Calculated properties

crystal, symmetry, case, measured, functional, result
tetragonal LaIrGeO, P4/nmm, -, -, r²SCAN, CIELAB lightness 73; color coordinate a* 0.00; CIE 1976 b* coordinate 7; chroma (C*ab) 7
cubic Sr2LuPO6, Fm-3m, input cell with Fm-3m symmetry, -, vdW-DF-cx, computed minimum vertical band gap 4.781 eV
rhombohedral Sn6NO, R-3, -, -, PBEsol, min. optical phonon freq. at Γ (imag. as negative) -174.1 cm-1
triclinic Li2AgMnBr6, P1, -, -, r²SCAN+U+rVV10, Js 0.19 T; P(EF) 100 %
Rb4CeO4, P-1, -, -, r²SCAN, per-atom electron population of the occupied Rb(4p) states 5.9; Rb 4p-band center vs. VBM (occupied states) -10.42 eV; per-atom electron population of the occupied Ce(5d) states 1.8; Ce 5d-band center vs. VBM (occupied states) -1.72 eV; per-atom electron population of the occupied Ce(4f) states 0.9; Ce 4f-band center vs. VBM (occupied states) -1.12 eV
L12 TiCo3, Pm-3m, -, -, PBEsol+DMFT, largest long-lived d-shell local moment in the paramagnetic state 0.373 μB; maximum instantaneous local moment of a d shell 1.616 μB; effective mass enhancement 1.687
Ga2Te5, Cc, -, "Ga2Te5 (tetragonal, I4/m): density 5.85 g/cm³", r²SCAN+rVV10, modulus of elasticity in shear 12.6 GPa; Young's modulus 31.3 GPa; Poisson's ratio (μ) 0.24; crystal density 5.70 g/cm³; modulus of hydrostatic compression 18.7 GPa; universal anisotropic index 1.1
hexagonal UTaB4, P6/mmm, -, -, r²SCAN, R(450 nm) 54 %; R(550 nm) 55 %; R(633 nm) 58 %; R(650 nm) 58 %
trigonal PbV2Cl6, P-31m, -, -, r²SCAN+U+rVV10, antiferromagnetic transition temperature 17 K; mean-field estimate of the ordering temperature 27 K; θCW -27 K; bandwidth of the spin-wave dispersion 4.7 meV; highest magnon speed 1.8 km s⁻¹
InTiF5, Immm, holes, -, r²SCAN+U with spin–orbit coupling, thermoelectric power (TEP) at 300 K with doping of 1e+18 per cubic centimetre 570 μV K⁻¹; thermoelectric power (TEP) at 300 K with doping of 1e+19 per cubic centimetre 374 μV K⁻¹; thermoelectric power (TEP) at 300 K with doping of 1e+20 per cubic centimetre 189 μV K⁻¹; thermoelectric power (TEP) at 300 K with doping of 1e+21 per cubic centimetre 61 μV K⁻¹
Ti2FePd9, P4/mmm, -, -, PBEsol, min. optical phonon freq. at Γ (imag. as negative) 84.80 cm-1
tetragonal Li6BeO4, P4_2/nmc, -, -, "r²SCAN, quasi-harmonic to first order", "r2SCAN-calculated average linear thermal expansivity at T = 300 K 16.0 ×10⁻⁶ K⁻¹; mean αL (r²SCAN, 300–1000 K) 20.7 ×10⁻⁶ K⁻¹; average Grüneisen parameter at 300 K (r2SCAN) 1.31; (∂P/∂T)_V at 300 K (r2SCAN) 4.58 MPa/K"
triclinic ZnInGaSe3S, P1, holes, -, r²SCAN with spin–orbit coupling, peak τ-scaled power factor σS²/τ at 300 K 12 ×10¹⁰ W/(m K² s); peak τ-scaled power factor σS²/τ at 600 K 33 ×10¹⁰ W/(m K² s); peak τ-scaled power factor σS²/τ at 900 K 51 ×10¹⁰ W/(m K² s)
tetragonal Ta2Nb, I4/mmm, -, -, r²SCAN, density of states within about 0.2 eV of the Fermi energy 1.337 states/eV per atom; average electron speed at the Fermi level 5.134 10⁵ m/s; direction-averaged Drude plasma frequency 8.297 eV; intraband plasma frequency ωp (E ∥ ab) 8.608 eV; Drude plasma frequency for light polarized along c 7.638 eV; ρ0λ averaged over transport directions 4.592 10⁻¹⁶ Ω m²
tetragonal Sc2Ti2Ge2N, I4/mmm, "(100) surface plane, 8.0 Å thick film", -, LDA, density of states within about 0.2 eV of the Fermi energy 0.965 states/eV per atom
beta-Sn, I41/amd, -1.2% biaxial strain in the (100) plane, "unstrained Sn (I41/amd): band gap 0 eV (a metal, no gap)", HSE06, computed E_gap 0.00 eV
trigonal CsNpAu2Sb2, P-3m1, -, -, r²SCAN+rVV10, Np spin moment magnitude (with SOC) 3.70 μB; net spin magnetic moment including spin–orbit interaction 3.93 μB per formula unit
orthorhombic MgNiGe, Pnma, -, -, r²SCAN, formation energy per atom -0.36 eV/atom
P63/mmc La(0001) on P-3m1 HfS2(0001), -, -, -, r²SCAN+rVV10, minimum atom–atom distance between film and substrate 2.93 angstrom; potential step due to the interface dipole -1.76 eV
cubic MnNi4Au, F-43m, -, -, r²SCAN, Vzz(Mn) 0.00 ×10²¹ V/m²; Vzz(Ni) 1.66 ×10²¹ V/m²; η of the EFG at Ni 0.00; absolute value of the nuclear quadrupole coupling constant of nickel 6.51 MHz; Ni NQR frequency ν_NQR (highest line) 3.25 MHz; Vzz(Au) 0.00 ×10²¹ V/m²
monoclinic NiPS3, C2/m, "+3% strain along [100], no Poisson relaxation", "unstrained NiPS3 (C2/m): ordered moment 1.05 μB (for Ni, by neutron diffraction)", LDA, largest local spin magnetic moment μ_spin 0.974 μB
rhombohedral TaNb2C2, R-3m, -, -, r²SCAN, average atomic basin volume of tantalum from Bader analysis 10.9 Å^3; average atomic basin volume of niobium from Bader analysis 15.4 Å^3; average atomic basin volume of carbon from Bader analysis 11.3 Å^3
ZrPbO4, I41/a, "(110) surface, 5.5 Å film", -, PBEsol, surface formation energy 1.28 J m-2
cubic V6Cr6Ge3Si, Pa-3, -, -, r²SCAN, computed E_gap 0.00 eV